[measured] SnWO4 (P213, 24 atoms per cell): unit cell volume = 388.8 Å³
[measured] WSi2 (tetragonal, I4/mmm, 6 atoms per cell): unit cell volume = 80.67 Å³
[measured] TiC (fcc, Fm-3m, Z = 4, 298 K): unit cell volume = 80.94 Å³
[measured] NaIO3 (Pna21, 20 atoms per cell, diffraction): unit cell volume = 298.8 Å³
[measured] Ru (P63/mmc, 2 atoms per cell, diffraction): unit cell volume = 27.15 Å³
[measured] ZnCl2 (α, I-42d, Z = 4): unit cell volume = 301.8 Å³
[measured] NpN (NaCl type, Fm-3m, 8 atoms per cell): unit cell volume = 116.7 Å³
[measured] FeBr2 (CdI2 type (C6), P-3m1, 3 atoms per cell): unit cell volume = 75.26 Å³
[measured] WS2 (3R, R3m, hexagonal axes, 9 atoms per cell): unit cell volume = 160.2 Å³
[measured] RbMnAs (P4/nmm, 6 atoms per cell, diffraction): unit cell volume = 156.1 Å³
[measured] Gd2CCl (R-3m, hexagonal axes, 12 atoms per cell, X-ray powder diffraction): unit cell volume = 239.5 Å³
[measured] Mg (hcp, P63/mmc, 2 atoms per cell): unit cell volume = 46.47 Å³
[measured] YbMnO3 (hexagonal, P63cm, Z = 6, powder, XRD Rietveld refinement): unit cell volume = 363.7 Å³
[measured] RbInMo2O8 (Pnma, Z = 4, diffraction): unit cell volume = 786.4 Å³
[measured] TmMgGa (P-62m, 9 atoms per cell, diffraction): unit cell volume = 195.8 Å³
[measured] CH (P-4n2, 64 atoms per cell, 15 K, diffraction): unit cell volume = 539.1 Å³
[measured] NdInAg2 (L21 Heusler, Fm-3m, 16 atoms per cell): unit cell volume = 349.5 Å³
[measured] KBaVO4 (Pnma, Z = 4, diffraction): unit cell volume = 475.8 Å³
[measured] LaSi2 (I41/amd, 12 atoms per cell): unit cell volume = 255.9 Å³
[measured] La4Al5Br2 (Cmmm, Z = 4, diffraction): unit cell volume = 1200 Å³
[measured] MnS (P63mc, Z = 2, powder X-ray diffraction): unit cell volume = 88.4 Å³
[measured] CaIn2 (CaIn2 type, P63/mmc, 6 atoms per cell): unit cell volume = 160.8 Å³
[measured] GdCo5 (CaCu5 type, P6/mmm, Z = 1, polycrystal, X-ray diffraction): unit cell volume = 85.15 Å³
[measured] ZrNi2Sn (Fm-3m, Z = 4, diffraction): unit cell volume = 246 Å³